Simulation summary

| crystal | symmetry | case | functional | remark | result | experimental value |
|---|---|---|---|---|---|---|
| Ge5As2Te8 | No. 164 | (0001) facet | r2SCAN+rVV10 | - | E_vac − E_VBM 4.4 eV | - |
| ordered Fe3Sn0.5Ge0.5 | No. 123 | - | r2SCAN | - | ρ 8.306 g cm⁻³; mean nearest-neighbour distance 2.603 angstrom; a-axis length 3.769 angstrom; lattice parameter c 7.409 angstrom; average distance from the Sn site to its 12 nearest neighbors 2.691 angstrom | - |
| Lu | P63/mmc | - | r2SCAN | - | stiffness coefficient c11 99.7 GPa; stiffness coefficient c12 33.7 GPa; stiffness coefficient c13 17.0 GPa; stiffness coefficient c33 103 GPa; stiffness coefficient c44 36.3 GPa | C11 = 88.96 GPa (hcp, single crystal, 147.4 K), C12 = 32 GPa (single crystal), C13 = 28 GPa (hcp, single crystal, 300 K), C33 = 80.9 GPa (295 K, measured values compiled by Hearmon), C44 = 26.79 GPa (hcp, single crystal, 300 K) |
| ordered WIn0.5Ga0.5O4 | No. 44 | at 6 gigapascals | PBEsol | without LO-TO splitting | maximum zone-center phonon frequency (no LO-TO splitting) 792 cm⁻¹ | - |
| Ca3SeS2 | No. 164 | Se_i | DD-RSH-CAM | - | (+2/+1) level relative to the valence band maximum 0.67 eV; (+2/+1) level's depth below the conduction band minimum 3.17 eV; (+1/0) level relative to the valence band maximum 0.75 eV; (+1/0) level's depth below the conduction band minimum 3.09 eV | - |
| Cr3Rh7 | No. 12 | - | PBEsol | not the ground state | longitudinal sound velocity vl (polycrystalline) 6.507 km s⁻¹; transverse wave speed cT in a polycrystalline solid 3.811 km s⁻¹; Debye temperature derived from elastic moduli 535.1 K | - |
| NiCu2Sn2 | No. 187 | - | PET-OMat-S (machine-learned potential) | - | lowest zone-center optical phonon frequency (negative if imaginary) 87.88 cm⁻¹ | - |
| Ag2PdAuBr6 | No. 1 | - | r2SCAN+rVV10 | - | computed band-gap energy 0.4 eV | - |
| CuV6O15 | P1 | - | r2SCAN+U | - | shear modulus G 44.9 GPa; elastic modulus (E) 115 GPa; ν 0.29; ρ 3.86 g cm⁻³; inverse volume compressibility 82.5 GPa | - |
| Sc2Nb3Si4 | No. 62 | - | r2SCAN | metallic, and in good metals electrons carry most of the heat | ratio of bulk modulus to shear modulus 1.49; P-wave velocity VP 7.45 km s⁻¹; vt 4.43 km s⁻¹; average sound velocity 4.91 km s⁻¹; ΘD 570 K; minimum lattice thermal conductivity 1.4 W/(m K) | - |
| P42/mnm SnO2(100) on Ia-3 Sc2O3(100) | - | - | r2SCAN+rVV10 | - | ideal work of separation 1.28 J m⁻²; shortest nearest-neighbour distance across the interface 1.97 angstrom; interfacial dipole shift 0.52 eV | - |
| Nb2AuC | R-3m | - | SOGGA | - | N(E) within ~0.2 eV of EF 0.483 states/eV per atom; ⟨vF⟩ 4.976 10⁵ m/s | - |
| InCuAsO4 | No. 82 | - | r2SCAN | - | ρ 5.333 g cm⁻³; mean nearest-neighbour distance 1.853 angstrom; a-axis length 5.804 angstrom; average distance from the In site to its 4 nearest neighbors 2.333 angstrom | - |
| BaLaSbO5 | P-1 | - | r2SCAN | - | magnetic moment 0.0 μ_B/atom | - |
| CoRh2O4 | Fd-3m | - | r2SCAN+U | - | electron occupation of the 3d subshell per cobalt atom 7.2; occupied Co 3d band center relative to the valence band maximum -3.63 eV; electron occupation of the 4d subshell per rhodium atom 7.3; occupied Rh 4d band center relative to the valence band maximum -2.24 eV; electron occupation of the 2p subshell per oxygen atom 5.0; occupied O 2p band center relative to the valence band maximum -4.85 eV | - |
| SrAu3Ge | No. 129 | (100) facet, terminated by 2 Au, with SrAuGe beneath | r2SCAN | - | work function 4.7 eV | - |
| MgPd2Cu2 | C2/m | - | r2SCAN | - | ρλ along the worst axis 10.3 ×10⁻¹⁶ Ω m² | - |
| InAl2PAs2 | No. 119 | - | LDA | - | computed band-gap energy 1.2 eV | - |
| BiTaO4 | I41/a | - | r2SCAN | - | E_above_hull 66 meV per atom; cohesive energy 5.96 eV per atom; ρ 9.40 g cm⁻³; ΔHf (incl. SOC) -2.264 eV per atom | BiTaO4 (phase not stated): density = 9.149 g/cm³ (from XRD lattice parameters) |
| Te2O3F3 | No. 148 | - | r2SCAN+rVV10 | - | Bader partial charge averaged over Te sites 2.84 e; Bader partial charge averaged over O sites -1.18 e; Bader partial charge averaged over F sites -0.71 e | - |
| Co5PtAl6 | Cmmm | - | r2SCAN | - | cobalt 3d density of states at the Fermi energy per eV per cobalt atom 0.28; platinum 5d density of states at the Fermi energy per eV per platinum atom 0.096; aluminum 3p density of states at the Fermi energy per eV per aluminum atom 0.11 | - |
| YFeCo3B | No. 191 | (10-10) facet, FeB-terminated, with 4 Co beneath and, on the other side, Y2Co2-terminated, with FeB beneath | r2SCAN | - | average surface energy 2.20 J m⁻²; azimuthally averaged mean surface stress (tensile > 0) 2.1 N/m | - |
| P63/mmc Hf(0001) on P63/mmc Pt2Si3(0001) | - | - | r2SCAN+rVV10 | - | ideal work of separation 4.17 J m⁻²; shortest nearest-neighbour distance across the interface 2.57 angstrom; work function of Hf minus that of Pt2Si3 0.13 eV | - |
| thortveitite-type cobalt pyrophosphate | - | - | r2SCAN | - | lowest zone-center optical phonon frequency (negative if imaginary) 86.06 cm⁻¹ | - |